DFT results

Calculations on VTaMg2O6 (R3) with r2SCAN+U yield a molar heat capacity at constant volume at 50 K of 16 J/(mol K), a molar heat capacity at constant volume at 100 K of 61 J/(mol K), a molar heat capacity at constant volume at 200 K of 144 J/(mol K), a molar heat capacity at constant volume at 298 K of 187 J/(mol K), a molar heat capacity at constant volume at 600 K of 230 J/(mol K) and a molar heat capacity at constant volume at 1000 K of 242 J/(mol K).

With r2SCAN+U, we obtain for barbosalite (Fe3P2O10H2) a molar heat capacity at constant volume at 50 K of 34 J/(mol K), a molar heat capacity at constant volume at 100 K of 102 J/(mol K), a molar heat capacity at constant volume at 200 K of 204 J/(mol K), a molar heat capacity at constant volume at 298 K of 267 J/(mol K), a molar heat capacity at constant volume at 600 K of 354 J/(mol K) and a molar heat capacity at constant volume at 1000 K of 388 J/(mol K).

With r2SCAN+rVV10, we obtain for AgCuK4As2 (C2/m) a molar heat capacity at constant volume at 50 K of 96.0 J/(mol K), a molar heat capacity at constant volume at 100 K of 157.6 J/(mol K), a molar heat capacity at constant volume at 200 K of 186.4 J/(mol K), a molar heat capacity at constant volume at 298 K of 193.6 J/(mol K), a molar heat capacity at constant volume at 600 K of 198.4 J/(mol K) and a molar heat capacity at constant volume at 1000 K of 199.2 J/(mol K).

Calculations on HfGe (Fm-3m) with DFT-r2SCAN yield a molar heat capacity at constant volume at 50 K of 15.4 J/(mol K), a molar heat capacity at constant volume at 100 K of 32.8 J/(mol K), a molar heat capacity at constant volume at 200 K of 44.2 J/(mol K), a molar heat capacity at constant volume at 298 K of 47.2 J/(mol K), a molar heat capacity at constant volume at 600 K of 49.2 J/(mol K) and a molar heat capacity at constant volume at 1000 K of 49.6 J/(mol K).

Calculations on NiMgCaH4 (P213) with DFT-r2SCAN yield a molar heat capacity at constant volume at 50 K of 18.2 J/(mol K), a molar heat capacity at constant volume at 100 K of 44.1 J/(mol K), a molar heat capacity at constant volume at 200 K of 77.0 J/(mol K), a molar heat capacity at constant volume at 298 K of 99.4 J/(mol K), a molar heat capacity at constant volume at 600 K of 137.2 J/(mol K) and a molar heat capacity at constant volume at 1000 K of 156.8 J/(mol K).

With r2SCAN+rVV10, we obtain for alpha-V2O5 (Pmmn) a molar heat capacity at constant volume at 50 K of 17.5 J/(mol K), a molar heat capacity at constant volume at 100 K of 49.7 J/(mol K), a molar heat capacity at constant volume at 200 K of 97.3 J/(mol K), a molar heat capacity at constant volume at 298 K of 123.9 J/(mol K), a molar heat capacity at constant volume at 600 K of 156.1 J/(mol K) and a molar heat capacity at constant volume at 1000 K of 167.3 J/(mol K). As measured, it has a heat capacity of 127.7 J/(mol K) (298.15 K, evaluated compilation).

Calculations on icosahedral boron arsenide (B6As) with DFT-r2SCAN yield a molar heat capacity at constant volume at 50 K of 2.8 J/(mol K), a molar heat capacity at constant volume at 100 K of 16.1 J/(mol K), a molar heat capacity at constant volume at 200 K of 51.1 J/(mol K), a molar heat capacity at constant volume at 298 K of 85.4 J/(mol K), a molar heat capacity at constant volume at 600 K of 140.7 J/(mol K) and a molar heat capacity at constant volume at 1000 K of 161.0 J/(mol K).

Calculations on GaZnCuSe3 (Cm) with DFT-r2SCAN yield a molar heat capacity at constant volume at 50 K of 50.4 J/(mol K), a molar heat capacity at constant volume at 100 K of 99.6 J/(mol K), a molar heat capacity at constant volume at 200 K of 133.2 J/(mol K), a molar heat capacity at constant volume at 298 K of 141.6 J/(mol K), a molar heat capacity at constant volume at 600 K of 147.6 J/(mol K) and a molar heat capacity at constant volume at 1000 K of 148.8 J/(mol K).

With DFT-r2SCAN, we obtain for Zn2CaTeO6 (R3) a molar heat capacity at constant volume at 50 K of 34 J/(mol K), a molar heat capacity at constant volume at 100 K of 84 J/(mol K), a molar heat capacity at constant volume at 200 K of 154 J/(mol K), a molar heat capacity at constant volume at 298 K of 192 J/(mol K), a molar heat capacity at constant volume at 600 K of 232 J/(mol K) and a molar heat capacity at constant volume at 1000 K of 243 J/(mol K).

With DFT-r2SCAN, we obtain for thortveitite-type In2Si2O7 a molar heat capacity at constant volume at 50 K of 26 J/(mol K), a molar heat capacity at constant volume at 100 K of 74 J/(mol K), a molar heat capacity at constant volume at 200 K of 143 J/(mol K), a molar heat capacity at constant volume at 298 K of 186 J/(mol K), a molar heat capacity at constant volume at 600 K of 242 J/(mol K) and a molar heat capacity at constant volume at 1000 K of 261 J/(mol K).

With r2SCAN+U, we obtain for InGa2MoO6 (C2/c) a molar heat capacity at constant volume at 50 K of 25 J/(mol K), a molar heat capacity at constant volume at 100 K of 74 J/(mol K), a molar heat capacity at constant volume at 200 K of 147 J/(mol K), a molar heat capacity at constant volume at 298 K of 187 J/(mol K), a molar heat capacity at constant volume at 600 K of 230 J/(mol K) and a molar heat capacity at constant volume at 1000 K of 242 J/(mol K).

With r2SCAN+rVV10, we obtain for Pb2AgBr5 (C2/c) a molar heat capacity at constant volume at 50 K of 131.2 J/(mol K), a molar heat capacity at constant volume at 100 K of 176.8 J/(mol K), a molar heat capacity at constant volume at 200 K of 193.6 J/(mol K), a molar heat capacity at constant volume at 298 K of 196.8 J/(mol K), a molar heat capacity at constant volume at 600 K of 199.2 J/(mol K) and a molar heat capacity at constant volume at 1000 K of 199.2 J/(mol K).